Calculated properties

Within r²SCAN, trigonal BaCu2GeS4 (#152) (at 300 K) is found to have a 50% thermal conductivity accumulation frequency of 34 cm^-1 and a 90% thermal conductivity accumulation frequency of 56 cm^-1.
When C18H6Ca3O12 (R-3) is measured, the volume is 11.47 Å³/atom (190 K, diffraction). Within r²SCAN+rVV10, rhombohedral C18H6Ca3O12 (#148) is found to have a volume per atom of 11 Å^3/atom.
Within r²SCAN, hexagonal La3IrPt2Zn3 (#189) is found to have a bare Drude plasma energy of 3.37 eV, a lowest principal unscreened plasma frequency of 3.05 eV, a lowest plasmon excitation energy of 12.90 eV, a −ε_1/ε_2 at 633 nm of 0.57, an absorptance averaged over the solar spectrum in the opaque limit of 40 % and a T_vis of a 10 nm film of 40 %.
triclinic Ba2CuMgSb2F14 (#2) was studied in r²SCAN+U, where its Ba 5p orbital occupancy per atom equals 6.0, its mean energy of the filled barium 5p states measured from the valence band edge equals -10.54 eV, its Cu 3d orbital occupancy per atom equals 9.1, its mean energy of the filled copper 3d states measured from the valence band edge equals -3.29 eV, its Sb 5s orbital occupancy per atom equals 1.7 and its mean energy of the filled antimony 5s states measured from the valence band edge equals -5.29 eV.